Laboratory data

As measured, NaFeO2 (F5_1 type, R-3m, hexagonal axes, Z = 3) is found to have a unit cell volume of 126.9 Å³.

Ga2Pr (AlB2 type, P6/mmm, Z = 1) was studied experimentally, and its unit cell volume equals 68.15 Å³.

As measured, TiAu4 (I4/m, Z = 2, X-ray diffraction) is found to have a unit cell volume of 165.9 Å³.

AlMn2B2 (Cmmm, 10 atoms per cell, powder X-ray diffraction) was studied experimentally, and its unit cell volume equals 93.82 Å³.

In2Co3S2 (R-3m, hexagonal axes, Z = 3, diffraction) was studied experimentally, and its unit cell volume equals 334.6 Å³.

As measured, UOS (P4/nmm, 6 atoms per cell) is found to have a unit cell volume of 98.76 Å³.

As measured, UGaCo (Fe2P type, P-62m, Z = 3, 5 K) is found to have a unit cell volume of 151.3 Å³.

As measured, EuGa4 (BaAl4-type tetragonal, I4/mmm, 10 atoms per cell, single crystal, 30 K, single-crystal TOF neutron diffraction) is found to have a unit cell volume of 205.1 Å³.